[PBEsol+DMFT] LaNi2C4 in I41/amd, on the lattice of LaNi2O4: electronic heat capacity coefficient γ = 2.940 mJ/(mol K²)
[PBEsol+DMFT] Ir8Rh2Co in C2/m: electronic heat capacity coefficient γ = 35.87 mJ/(mol K²)
[PBEsol+DMFT] delafossite CoPdO₂ in R-3m, +1.2% biaxial strain in the (0001) plane: electronic heat capacity coefficient γ = 1.492 mJ/(mol K²) [measured: unstrained CoPdO2 (R-3m): Sommerfeld coefficient = 1.28 mJ/(mol K²)]
[PBEsol+DMFT] ZrTi₄N₄ in I4/m, -4.5% biaxial strain in the (001) plane: electronic heat capacity coefficient γ = 11.574 mJ/(mol K²)
[PBEsol+DMFT] CoWZrSi₂ in I-4m2, +3% biaxial strain in the (001) plane: electronic heat capacity coefficient γ = 18.845 mJ/(mol K²)
[PBEsol+DMFT] Ir₅Ni in P-6m2: electronic heat capacity coefficient γ = 17.322 mJ/(mol K²)
[PBEsol+DMFT] NbScGe in P4/nmm: electronic heat capacity coefficient γ = 10.260 mJ/(mol K²)
[PBEsol+DMFT] CuAsSe₄ in C2/m: electronic heat capacity coefficient γ = 6.972 mJ/(mol K²)
[PBEsol+DMFT] MoTaZr₂C₄ in P2/m: electronic heat capacity coefficient γ = 6.088 mJ/(mol K²)
[PBEsol+DMFT] Ba2CuO3 in Immm, (100) surface, 5.6 Å film: electronic heat capacity coefficient γ = 2.490 mJ/(mol K²)
[PBEsol+DMFT] CoCrP2 in P21/m, (010) surface, 7.7 Å film: electronic heat capacity coefficient γ = 22.788 mJ/(mol K²)
[PBEsol+DMFT] CrHf₂Si₆ in C222: electronic heat capacity coefficient γ = 8.118 mJ/(mol K²)